Calculated properties

| Compound | Symmetry | Case | Method | Result | expt. |
|---|---|---|---|---|---|
| Ti$_{3}$Mo$_{2}$C$_{2}$N$_{3}$ | R3m, #160 | at 4 GPa | r2SCAN | lattice parameter along the a axis 3.008 Å; lattice parameter c 37.64 Å; ρ 6.782 g cm⁻³; average nearest-neighbor distance 2.114 Å; shortest Mo–X distance (X in the first shell) 2.119 Å; longest center-to-vertex distance in the Mo coordination polyhedron 2.248 Å | - |
| Fe$_{14}$CoNi | Cmmm, #65 | - | r2SCAN | lattice parameter along the a axis 5.701 Å; b-axis length 8.096 Å; lattice parameter c 8.064 Å | - |
| Hg$_{5}$Mg$_{2}$Te$_{7}$ | R$\bar{3}$m, #166 | - | r2SCAN | lattice parameter along the a axis 4.281 Å; lattice parameter c 73.83 Å; ρ 8.267 g cm⁻³; average nearest-neighbor distance 3.018 Å | - |
| Cs$_{2}$TcF$_{6}$ | P$\bar{3}$m1, #164 | - | r2SCAN | lattice parameter along the a axis 6.241 Å; lattice parameter c 4.953 Å; ρ 4.749 g cm⁻³; average nearest-neighbor distance 2.207 Å; shortest Tc–X distance (X in the first shell) 1.946 Å; longest center-to-vertex distance in the Tc coordination polyhedron 1.946 Å | a = 6.24, c = 4.98 Å (single crystal, 200 K, single-crystal X-ray diffraction) |
| O1-nickel(IV) oxide | P$\bar{3}$m1, #164 | Si replacing Ni, 1/9 substitution | r2SCAN+D3(BJ) | lattice parameter along the a axis 2.759 Å; mean dopant–neighbour distance over the 6 closest atoms 1.789 Å; per-atom volume change ΔV/V$_{0}$ -0.278 % | - |
| 3R-tungsten(IV) sulfide | R3m, #160 | - | HSE06+D3 | lattice parameter along the a axis 3.145 Å; lattice parameter c 18.92 Å; ρ 7.624 g cm⁻³; average nearest-neighbor distance 2.391 Å; shortest S–X distance (X in the first shell) 2.391 Å; longest center-to-vertex distance in the S coordination polyhedron 2.391 Å | a = 3.162, c = 18.35 Å (3R), density = 7.73 g/cm³ (3R) |
| HfZrSe2Te2 | P-3m1 | +1% biaxial strain in the (0001) plane | r2SCAN+D3(BJ) | lattice parameter along the a axis 3.883 Å; lattice parameter c 13.01 Å; ρ 6.673 g cm⁻³; average nearest-neighbor distance 2.792 Å; shortest Hf–X distance (X in the first shell) 2.698 Å; longest center-to-vertex distance in the Hf coordination polyhedron 2.698 Å | - |
| YZrZnCd | I4/mmm | - | r2SCAN | lattice parameter along the a axis 4.986 Å; lattice parameter c 14.21 Å; ρ 6.733 g cm⁻³; average nearest-neighbor distance 3.010 Å | - |
| phi-AgIn2 | I4/mcm | Ru substituting for In, 1 in 16 | r2SCAN | lattice parameter along the a axis 6.841 Å; lattice parameter c 5.698 Å; per-atom volume change ΔV/V$_{0}$ -0.953 % | - |
| TiPdGe | P$\bar{6}$2m, #189 | uniaxially strained by +0.8% along [0001] | r2SCAN | lattice parameter along the a axis 6.574 Å; lattice parameter c 3.746 Å; ρ 8.062 g cm⁻³; average nearest-neighbor distance 2.560 Å; shortest Ti–X distance (X in the first shell) 2.714 Å; longest center-to-vertex distance in the Ti coordination polyhedron 3.025 Å | unstrained TiPdGe (P-62m): a = 6.603, c = 3.7 Å (293 K, diffraction) |
| AgPd(IO$_{3}$)$_{3}$ | P$\bar{1}$, #2 | - | MS2 | lattice parameter along the a axis 7.258 Å; b-axis length 8.282 Å; lattice parameter c 8.425 Å; lattice angle α 63.19 °; angle β between lattice vectors a and c 76.54 °; lattice angle γ 82.98 ° | - |
| o-LuFeO$_{3}$ | - | - | PBE+U | lattice parameter along the a axis 5.597 Å; b-axis length 7.692 Å; lattice parameter c 5.252 Å | a = 5.215, b = 5.554, c = 7.564 Å (orthorhombic perovskite, Pbnm setting, powder XRD, on the paper's own axes) |
| Sc2SeS | R3m | - | r2SCAN | lattice parameter along the a axis 3.685 Å; lattice parameter c 19.40 Å; ρ 4.388 g cm⁻³; average nearest-neighbor distance 2.609 Å; d$_{min}$(Sc–any atom) 2.541 Å | - |
| La2Ni4AuSb3 | P-4m2 | - | r2SCAN | lattice parameter along the a axis 4.448 Å; lattice parameter c 9.985 Å | - |
| CuHgInTe$_{3}$ | Cm, #8 | - | r2SCAN | lattice parameter along the a axis 14.89 Å; b-axis length 4.483 Å; lattice parameter c 6.354 Å; ρ 6.595 g cm⁻³; average nearest-neighbor distance 2.658 Å; angle β between the conventional lattice vectors a and c 115.3 ° | - |
| HfMoSn$_{2}$S$_{8}$ | C2/m, #12 | ε$_{biax}$ = +0.8% in the (001) plane | r2SCAN | lattice parameter along the a axis 12.71 Å; b-axis length 7.474 Å; lattice parameter c 7.079 Å; ρ 4.558 g cm⁻³; average nearest-neighbor distance 2.488 Å; shortest Hf–X distance (X in the first shell) 2.544 Å | - |